First-principles data

## manganocolumbite (Nb2MnO6)
r2SCAN meta-GGA results
average volume per atom: 11.7 Å^3/atom
experimental value: volume = 11.73 Å³/atom (diffraction)

## Gd2W3O12 (Pbcn)
r2SCAN meta-GGA results
average volume per atom: 21.8 Å^3/atom